Computed values

Crystal; Symmetry; Method; Remark; Top optical phonon [cm⁻¹]; expt.
YPO4; P21/c; r²SCAN; without LO-TO splitting; 1108; YPO4 (I41/amd): highest zone-centre phonon = 1056 cm⁻¹ (295 K, micro-Raman)